Computed values

crystal & space group & system & functional & remark & result & measured \\
\hline
CaGe & Cmcm, orthorhombic & - & r²SCAN & - & modulus of elasticity in shear 37.7 GPa; E 91.0 GPa; Poisson's ratio (μ) 0.21; density ρ 3.80 g/cm3; bulk modulus (K) 51.6 GPa; universal anisotropy index A^U 0.12 & - \\
(11-20)-oriented InMnVF6 surface & P312, trigonal & 11.0 Å thick film & r2SCAN+rVV10 & - & maximum local spin moment 4.409 μB & - \\
TaVMn2 & Pmma, orthorhombic & - & r²SCAN & - & absorptive part ε_2 of the interband dielectric function averaged from 800 to 2500 nm 33 & - \\
Ba4MnSb4 & P42/nmc & - & HSE & - & computed energy gap 0.00 eV & - \\
La3LuPt4Sn2 & Amm2 & - & PET-OMat-S (machine-learned potential) & without LO-TO splitting & highest-frequency Γ mode without LO–TO splitting 150 cm-1 & - \\
Tl2BaO2 & R-3m, rhombohedral & - & r²SCAN & - & average volume per atom 23.1 Å³/atom & - \\
amorphous Zr57La33Y10 oxide & - & - & r²SCAN & a learned potential made the glass & low-frequency dielectric constant 24.401 & - \\
FeB-type HfSi & - & at 2.5 gigapascals & r2SCAN-L & - & average volume per atom 16.6 Å³/atom & HfSi (Pnma) at ambient pressure: volume 16.97 Å³/atom (diffraction) \\
Y5Sb3S & P6_3/mcm, hexagonal & - & r2SCAN+rVV10 & - & compression modulus 79 GPa & - \\
C15H13ClN2O2S & P-1, triclinic & F-for-O substitution (FO), 2i site at (0.43, 0.43, 0.11) & DD-RSH-CAM & - & (0/+) CTL above the VBM 1.67 eV; donor ionization energy (0/+) 2.83 eV; acceptor ionization energy (−/0) 4.18 eV; (−/0) CTL below the CBM 0.33 eV & - \\
BaLaMg2Ru & P4/mmm & - & r²SCAN & - & Ba 5p orbital occupancy per atom 6.0; normalized first moment of the occupied Ba 5p projected density of states about E_F -14.47 eV; La 5d orbital occupancy per atom 2.8; normalized first moment of the occupied La 5d projected density of states about E_F -1.86 eV; La 4f orbital occupancy per atom 0.3; normalized first moment of the occupied La 4f projected density of states about E_F -1.39 eV & - \\
FrInP2S7 & C2 & - & r2SCAN+rVV10 shifted to the HSE06 gap & - & refractive index at 589 nm normal to the ab plane 2.24; refractive index n along [010] at λ = 589 nm 2.32; refractive index for 589 nm light polarised parallel to the a-axis 2.38 & - \\